First-principles data

rhombohedral Cl6 Hg1 Mn1 Na2 (R3, #146) (ferromagnetic (10-11) planes stacked antiferromagnetically) was studied in DFT-r2SCAN, where its max. atomic spin moment m_s equals 4.507 μ_B and its energy relative to the FM-initialized state equals -6.61 meV per Mn atom. Within DFT-r2SCAN, tetragonal Al4 Fe5 Ga1 (P4/mmm, #123) is found to have a density ρ of 5.93 g/cm³, an energy relative to the most stable decomposition products of 2 meV atom⁻¹, an atomisation energy per atom of 4.28 eV atom⁻¹ and a DOS at E_F of 0.21 per eV per atom. Within DFT-r2SCAN, Sc6GeS3 (P21/m) is found to have a bulk elastic modulus of 85 GPa. orthorhombic Br1 F2 K3 (Immm, #71) was studied in r²SCAN+rVV10, where its energy above the convex hull equals 27 meV atom⁻¹, its atomisation energy per atom equals 3.61 eV atom⁻¹ and its density ρ equals 2.65 g/cm³. Within r²SCAN0, rhombohedral arsenous iodide (R-3, #148) is found to have a V/N of 44.1 Å³ per atom. Measurements on AsI3 (R-3) find a volume of 40.19 Å³/atom (diffraction). A (10-13)-oriented surface of trigonal 1:1 nickel phyllosilicate (P31m, #157) was studied in r²SCAN+U+rVV10, where its surface energy σ equals 0.89 J/m2. Within r²SCAN+rVV10, AuInSe2 (P-421m) is found to have an energy above the convex hull of 23 meV atom⁻¹, an atomisation energy per atom of 3.39 eV atom⁻¹, a density ρ of 7.27 g/cm³ and a formation energy with SOC of -0.407 eV atom⁻¹. orthorhombic Al1 Ni3 Ti2 (Cmmm, #65) was studied in DFT-r2SCAN, where its magnetization M equals 0.00 Bohr magnetons per atom. hexagonal erbium disilicide was studied in AM05, where its V/N equals 18.0 Å³ per atom. Within r²SCAN shifted to the HSE06 gap + spin-orbit coupling, orthorhombic Bi1 Ga1 S3 (Ama2, #40) is found to have a computed excess of the optical onset over the energy gap of 0.24 eV, a direct absorption edge (α = 10 μm⁻¹) of 2.56 eV, a 589 nm absorption coefficient due to k-conserving transitions of 0.00 per μm and an ideal solar cell efficiency for a 0.5 μm thick absorber with direct absorption only of 16.2 %. Within DFT-r2SCAN, Y6InAl2 (Immm) is found to have an unscreened Drude ħω_p of 1.33 eV, an unscreened plasma energy (minimum over polarisation directions) of 1.27 eV, a lowest plasmon energy of 12.53 eV, a quasi-static Q_LSPR (−ε_1/ε_2) at 633 nm of 0.28, a solar absorptance α_s (opaque) of 44 % and a fraction of daylight transmitted by a 10-nm-thick film of 34 %. La2In (Cmcm) was studied in DFT-r2SCAN, where its lanthanum 5d occupation number per atom equals 2.3, its La 5d-band center vs. E_F (occupied states) equals -1.21 eV, its lanthanum 4f occupation number per atom equals 0.1, its La 4f-band center vs. E_F (occupied states) equals -0.74 eV, its indium 5s occupation number per atom equals 1.2 and its In 5s-band center vs. E_F (occupied states) equals -5.27 eV. MgHfPd2Cu2Al2 (P-4m2) was studied in DFT-r2SCAN, where its Hf-5d N(E_F) per eV per Hf atom equals 0.97, its Pd-4d N(E_F) per eV per Pd atom equals 0.22, its Cu-3d N(E_F) per eV per Cu atom equals 0.12 and its Al-3p N(E_F) per eV per Al atom equals 0.42. N-type carriers in monoclinic Mg1 O4 Zn3 (Cm, #8) was studied in HSE06 + spin-orbit coupling, where its thermoelectric power at room temperature and a carrier density of 1e+18 cm⁻³ equals -332 uV/K, its thermoelectric power at room temperature and a carrier density of 1e+19 cm⁻³ equals -150 uV/K and its thermoelectric power at room temperature and a carrier density of 1e+20 cm⁻³ equals -41 uV/K. monoclinic Al1 As2 Cu2 Ga1 O10 (P2_1, #4) was studied in r²SCAN+U, where its oxygen 2p occupation number per atom equals 5.0 and its normalized first moment of the occupied O 2p projected density of states about the VBM equals -2.54 eV. Within a dielectric-dependent hybrid + spin-orbit coupling, a β-Al0.25In0.25Ga1.5O3/β-(AlxGa1−x)2O3 (x = 0.25) heterostructure (substrate: β-Al0.5Ga1.5O3(−201)) (remark: this method failed a lab check: barrier for holes) is found to have a band offset VBM(first layer) − VBM(second layer) of 0.142 eV. Within r²SCAN+rVV10, monoclinic Al1 Fr2 Ga1 Se4 (C2, #5) is found to have a m_h* (10° from c) of 1.2 m0, a m_h at 10° to the (100) plane normal of 1.5 m0 and a b-axis hole effective mass of 48 m0. Within DFT-r2SCAN, InGaN2 (Pmc21) is found to have a static ε_r of 11.8. Within DFT-r2SCAN, Sr2Pd2Ag3 (C2/m) is found to have a G-modulus of 17.6 GPa, an elastic modulus (E) of 48.1 GPa, a Poisson's ratio of 0.37, a density ρ of 7.46 g/cm³, a bulk modulus of 61.9 GPa and a Ranganathan–Ostoja-Starzewski anisotropy index of 3.5. Within r²SCAN+rVV10, amorphous Si70H24O6 at 2.123 g/cm³ (remark: a learned potential made the glass) is found to have an elastic modulus (E) of 78.0 GPa, a CN_avg of 3.83, an average bond distance of 2.275 Å, a formation energy per atom of -0.0379 eV atom⁻¹ and a pressure P of 2.3 GPa. cubic Bi1 Th1 (Pm-3m, #221) was studied in SOGGA11, where its bulk elastic modulus equals 81 GPa. Within a thermal average over PBEsol's bands (fitted to HSE06's, with spin-orbit coupling), AlSb (F-43m) (carriers: holes) is found to have a hole conductivity effective mass (HSE06 bands) of 0.391 m0. Within r²SCAN with HSE06 band edges, silicon on the oxygen site in alpha-aluminum(III) oxide (remark: further charges may be stable) is found to have a trap level E_t − E_v (2+/+) of 4.82 eV, a trap depth E_c − E_t (2+/+) of 3.27 eV, a trap level E_t − E_v (+/0) of 5.05 eV and a trap depth E_c − E_t (+/0) of 3.04 eV. Within r²SCAN with HSE06 band edges, the Sc5Si3/Si (111) contact, with Ir segregation (remark: this method failed its lab check) is found to have a φ_Bn of 0.09 eV and a φ_Bp of 1.03 eV.